{"formula": "orthorhombic GeH2ClI", "sg": "Pna21, orthorhombic", "xc": "HSE06+D3", "volume per atom [Å^3/atom]": 26.3}
{"formula": "tetragonal Ca2CoZnN", "sg": "P4/mmm, tetragonal", "xc": "r²SCAN", "reflectivity for light of wavelength 450 nm [%]": 41, "reflectivity for light of wavelength 550 nm [%]": 44, "reflectivity for light of wavelength 633 nm [%]": 48, "reflectivity for light of wavelength 650 nm [%]": 49}
{"formula": "tetragonal MgVPt2", "sg": "P4/mmm, tetragonal", "xc": "r²SCAN", "unscreened plasma energy of the conduction electrons [eV]": 3.65, "lowest plasmon energy [eV]": 10.80, "plasmonic quality factor −ε_1/ε_2 at 633 nm": 0.16, "α_s (opaque sample) [%]": 37, "T_lum (film thickness 10 nm) [%]": 20, "mean interband ε″ (800–2500 nm)": 54}
{"formula": "RhZnAl3", "sg": "P21/c", "xc": "r²SCAN", "400–700 nm absorption cross section per volume of a sphere in water in the small-particle limit [μm²/μm³]": 8.0, "700–1350 nm absorption cross section per volume of a sphere in water in the small-particle limit [μm²/μm³]": 2.8}
{"formula": "BaLa2ZnO5", "sg": "I4/mcm", "xc": "HSE", "calculated energy gap [eV]": 4.67, "experimental value": "optical gap 4.7 eV (roughly, from a Tauc plot for an indirect gap, at an unstated temperature, by diffuse reflectance, on a powder)"}
{"formula": "tetragonal KNa2Zn2F7", "sg": "I4/mmm, tetragonal", "xc": "r²SCAN", "CBM effective mass [m0]": 0.52}
{"formula": "tetragonal FeNi2Cu", "sg": "P4/mmm, tetragonal", "xc": "r²SCAN", "EFG V_zz (Fe) [×10²¹ V/m²]": 1.79, "η_Q(Fe)": 0.00, "EFG V_zz (Ni) [×10²¹ V/m²]": 1.09, "η_Q(Ni)": 0.00, "unsigned quadrupole coupling constant (QCC) of Ni [MHz]": 4.26, "highest ν_NQR(Ni) [MHz]": 2.13}
{"formula": "δ′-strontium metasilicate", "case": "La atom occupying a Sr lattice site, Wyckoff 4e, fractional coordinates (0.26, 0.59, 0.34), defect formation energy minimized over allowed chemical potentials", "xc": "r²SCAN with HSE06 band edges", "remark": "further charges may be stable", "formation energy for E_F in the middle of the band gap [eV]": -0.64}